Simulation summary

orthorhombic Ti<sub>3</sub>Re<sub>6</sub>Al in Amm2 by DFT-PBEsol => total magnetic moment per atom 0.00 μ_B/atom
Au4Ga3Sb3 in P3m1 by DFT-r2SCAN => total magnetic moment per atom 0.00 μ_B/atom
Cu2MgSiTe4 in I-42m by r²SCAN+rVV10 => total magnetic moment per atom 0.00 μ_B/atom
orthorhombic La<sub>3</sub>CuZn<sub>3</sub> in Imm2 by DFT-r2SCAN => total magnetic moment per atom 0.00 μ_B/atom
trigonal Bi<sub>2</sub>CoO<sub>6</sub> in P321 by DFT-r2SCAN (remark: the magnetic order is undecided) => total magnetic moment per atom 0.02 μ_B/atom
monoclinic Zr<sub>2</sub>VS<sub>4</sub>Se<sub>2</sub> in Cm by r²SCAN+D3(BJ) => total magnetic moment per atom 0.11 μ_B/atom
tetragonal CoIr<sub>4</sub>Zn in P4/mmm by rVV10 => total magnetic moment per atom 0.22 μ_B/atom
tetragonal MnFeAl<sub>2</sub> in P4/mmm, +2% (100) biaxial strain by r²SCAN+SOC => total magnetic moment per atom 0.65 μ_B/atom; vs observed: unstrained MnFeAl2 (alloy, Pm-3m): saturation moment per atom 0.44 μB (2 K, SQUID)
monoclinic CsFeF<sub>3</sub> in C2/c by r²SCAN+U => total magnetic moment per atom 0.27 μ_B/atom; vs observed: CsFeF3 (6H, P63/mmc): saturation moment per atom 0.28 μB
tetragonal La<sub>2</sub>Al<sub>2</sub>B<sub>9</sub> in I4/mmm by DFT-r2SCAN => total magnetic moment per atom 0.00 μ_B/atom
TaCo4Cu in F-43m by DFT (LDA) (remark: doubtful) => total magnetic moment per atom 0.44 μ_B/atom
Pu4CeCo3 in I4/mcm by AM05 (remark: doubtful) => total magnetic moment per atom 2.47 μ_B/atom
tetragonal Mn<sub>2</sub>Ga<sub>3</sub> in I4/mmm by DFT-r2SCAN => total magnetic moment per atom 0.00 μ_B/atom
trigonal TlCrOsO<sub>6</sub> in P312 by DFT-r2SCAN => total magnetic moment per atom 0.00 μ_B/atom
orthorhombic manganese selenide in Cmc2<sub>1</sub> by DFT-PBEsol => total magnetic moment per atom 0.00 μ_B/atom
PbSb2O6-type manganese antimonate by DFT-HSE06 => total magnetic moment per atom 0.56 μ_B/atom; vs observed: saturation moment per atom 0.5444 μB (powder, in a saturating field, 2.4 K, pulsed-field magnetisation up to 25 T)
orthorhombic Mn<sub>6</sub>SiB<sub>2</sub> in Immm by DFT-r2SCAN => total magnetic moment per atom 0.00 μ_B/atom
trigonal GdAlO<sub>2</sub> in P-3 by DFT-r2SCAN (remark: the magnetic order is undecided) => total magnetic moment per atom 0.20 μ_B/atom
orthorhombic holmium orthoferrite in Pnma by PBE0 (remark: in its own antiferromagnetic order; 4f moments left out) => total magnetic moment per atom 0.00 μ_B/atom; vs observed: saturation moment per atom 0.0082 μB (orthoferrite, in a saturating field, weak ferromagnetic moment of canted antiferromagnet)
Mo2GaB2 in Cmmm by DFT-r2SCAN => total magnetic moment per atom 0.00 μ_B/atom
orthorhombic Ta<sub>4</sub>Si<sub>3</sub> in Pbcm by DFT-r2SCAN => total magnetic moment per atom 0.00 μ_B/atom
tetragonal Cs<sub>2</sub>NaMnClF<sub>5</sub> in I4mm by DFT-HSE06 => total magnetic moment per atom 0.40 μ_B/atom
hexagonal LaCo<sub>4</sub>Zn in P-6m2 by DFT-r2SCAN => total magnetic moment per atom 0.90 μ_B/atom
monoclinic U<sub>4</sub>PSe<sub>3</sub> in P2/m by DFT-r2SCAN => total magnetic moment per atom 0.00 μ_B/atom